DFT results

Task: estimate the r²SCAN+rVV10 result for AgIn2AsS2 in I-4m2, tetragonal.
Answer: bulk modulus 61 GPa

Q: What does r2SCAN meta-GGA give for Fe3Al4 in I4/mmm, tetragonal?
A: The absorption of a small sphere in water (400 to 700 nm) is 10 μm²/μm³ and the absorption of a small sphere in water (700 to 1350 nm) is 4.2 μm²/μm³.

Task: estimate the DFT (PBEsol) result for ScNi2 in Fd-3m, cubic.
Answer: volume 13.2 Å³ per atom
Measurements on ScNi2 (Fd-3m) find a volume of 13.84 Å³/atom (diffraction).

Task: estimate the r²SCAN + SOC result for Li4Ca3Cr2N6 in C2/m, monoclinic.
Answer: orbital moments (spins along b, Cr) -0.016 μB

Task: estimate the HSE06 with spin-orbit coupling result for Cu2ZrTe3 in C2/m, monoclinic.
Answer: separation of the Weyl points nearest the Fermi level by HSE06 0.00 Å⁻¹ and log10 of the conduction electrons per cm³ at 300 K by HSE06 17.6

Task: estimate the r²SCAN+U result for Fe12O13 in P1.
Answer: gap slope with pressure -10.5 meV/GPa, computed gap slope with log volume 1.69 eV, log moment slope with log volume 0.11 and hydrostatic bulk modulus 161 GPa

Task: estimate the r2SCAN meta-GGA result for La2ScSbO7 in Imma, orthorhombic (at a temperature of 300 K).
Answer: frequency below which heat is carried (50%) 60 cm-1 and frequency below which heat is carried (90%) 214 cm-1

Q: What does r2SCAN meta-GGA give for W3Al4 in I4/mmm, tetragonal?
A: The lattice constant a is 3.219 Å, the lattice constant c is 20.61 Å, the density is 10.25 g/cm³, the mean distance to the nearest neighbour is 2.696 Å and the mean distance from W to its 14 nearest neighbours is 2.883 Å.

Q: What does r2SCAN meta-GGA give for V2MoCr in P4/mmm, tetragonal?
A: The quadrupole coupling size (Mo) is 0.449 MHz, the highest NQR line (Mo) is 0.135 MHz, the field gradient Vzz (Cr) is -1.01 ×10²¹ V/m², the field gradient's asymmetry (Cr) is 0.00, the quadrupole coupling size (Cr) is 3.66 MHz and the highest NQR line (Cr) is 1.83 MHz.

Q: What does r2SCAN meta-GGA give for LiPa2Pt3 in C2/m, monoclinic?
A: The unscreened plasma energy of free electrons is 3.37 eV, the least unscreened plasma energy over polarisations is 2.62 eV, the lowest plasmon is 14.19 eV, the sunlight absorbed by an opaque piece is 44 %, the daylight through a 10 nm film is 24 % and the width of hyperbolic range is 0.00 eV.

Task: estimate the r2SCAN meta-GGA result for Hf2Zn3 in Cmcm, orthorhombic.
Answer: states at the Fermi level 0.63 per eV per atom

Task: estimate the LC-ωPBE result for K3VO4 in I-42m, tetragonal (+1% (001) biaxial strain).
Answer: computed band gap 10.60 eV

Task: estimate the r²SCAN+U+rVV10 shifted to the HSE06 gap result for TlCoSbCl6 in P312.
Answer: refractive index at long wavelengths 1.98, electronic permittivity 3.92, refractive index at 589 nm 2.05, birefringence at long wavelengths 0.030, birefringence at 589 nm 0.034 and Abbe number 17

Task: estimate the r2SCAN meta-GGA result for SrPtZn4 in P-6m2, hexagonal.
Answer: formation energy -0.44 eV per atom

Q: What does r²SCAN+U+rVV10 give for Rb2VCl3F in Immm, orthorhombic?
A: The distance to the next valence band of its spin is 0.00 eV.

Q: What does r²SCAN shifted to the HSE06 gap + SOC give for RaPb2S3 in Immm, orthorhombic?
A: The computed onset above band gap is 0.16 eV, the onset of direct absorption at 10 per μm is 2.01 eV, the direct absorption at 589 nm is 14 per μm and the efficiency of an ideal solar cell 0.5 μm thick by direct absorption is 26.5 %.

Q: What does r2SCAN meta-GGA give for BaMnP2S8 in P-3, trigonal (at a temperature of 300 K)?
A: The lattice thermal conductivity is 1.3 W/(m K), the isotopically pure lattice thermal conductivity is 1.3 W/(m K), the lattice thermal conductivity in 100 nm grains is 1.1 W/(m K), the lattice thermal diffusivity is 0.79 mm²/s, the isochoric heat capacity is 1.67 MJ/(m³ K) and the heat capacity weighted anharmonic linewidth percent of frequency is 3.0.

Q: What does DFT (PBEsol) give for ordered Cd0.25Mg0.75S in R3m, rhombohedral (at p = 0.5 GPa) (remark: without LO-TO splitting)?
A: The highest zone-center phonon is 393 cm⁻¹.

Q: What does r2SCAN meta-GGA give for Gd3YAl4O12 in Pm?
A: The other spins edge below the valence band top is 0.01 eV and the other spins edge above the conduction band bottom is 0.03 eV.

Q: What does HSE06 hybrid DFT give for Pd 3d5/2 core-level photoemission in Ba2PdF6 in Cmce, orthorhombic?
A: The binding energy from the valence band top is 334.40 eV.

Q: What does r2SCAN meta-GGA give for the (110) surface of CeSn3 in Pm-3m, cubic (terminated by a half-occupied layer of CeSn, with 2 Sn beneath)?
A: The work function is 3.48 eV.

Task: estimate the r2SCAN meta-GGA result for YSc3O6 in P21/m, monoclinic.
Answer: rms displacement at 298 K (Y, a) 0.065 Å, rms displacement at 298 K (Y, b) 0.058 Å, rms displacement at 298 K (Y, c) 0.060 Å, rms displacement at 298 K (Sc, a) 0.066 Å, rms displacement at 298 K (Sc, b) 0.062 Å and rms displacement at 298 K (Sc, c) 0.062 Å

Q: What does r2SCAN meta-GGA give for AlAsTe in Pca21, orthorhombic?
A: The highest phonon frequency is 327 cm-1, the highest longitudinal phonon frequency at gamma is 327 cm-1, the mean phonon frequency is 174 cm-1, the Debye temperature of the mean phonon frequency is 333 K, the widest phonon gap is 60 cm-1 and the zero point energy is 32.3 meV/atom.

Q: What does r2SCAN meta-GGA give for NaGdAs2O7 in C2, monoclinic?
A: The site moments (Gd) is 6.85 μB.

Q: What does r²SCAN+rVV10 give for HfS3 in P21/m?
A: The mean on site force constant (Hf) is 242 N/m and the mean on site force constant (S) is 157 N/m.

Q: What does DFT (PBEsol) give for BeZnSe2 in Pna21, orthorhombic (at p = 1.5 GPa)?
A: The computed smallest direct gap is 2.629 eV.

Task: estimate the HSE06 + SOC result for Al0.4375Ga0.5625As/GaAs on GaAs(110).
Answer: electron barrier from the first layer into the second -0.370 eV, hole barrier from the first layer into the second -0.247 eV, computed first layer's gap 1.921 eV and computed second layer's gap 1.304 eV

Task: estimate the r2SCAN meta-GGA result for ordered MgIn0.5Al0.5 in I4/mmm, tetragonal.
Answer: states at the Fermi level 0.36 per eV per atom

Task: estimate the PBE0 result for baddeleyite-type HfO2.
Answer: magnetic moment 0.00 μB per atom

Task: estimate the evGW0@r²SCAN result for LiLa2CuO2S2 in P-4m2, tetragonal (-0.8% (100) biaxial strain).
Answer: computed smallest direct gap 3.575 eV

Q: What does the Boltzmann equation for a metal (r²SCAN, scaled by Ziman's formula, with PBEsol's spin-orbit correction) give for ReOs3Si4 in R3?
A: The phonon-limited resistivity at 77 K by Ziman's formula in r2SCAN, with any correction for spin-orbit coupling is 13.95 μΩ cm.

Task: estimate the r2SCAN meta-GGA result for Mn3Ni12Cu in P4/mmm, tetragonal.
Answer: states at the Fermi level per eV per atom of its element (Mn 3d) 0.23, states at the Fermi level per eV per atom of its element (Ni 3d) 0.61 and states at the Fermi level per eV per atom of its element (Cu 3d) 0.34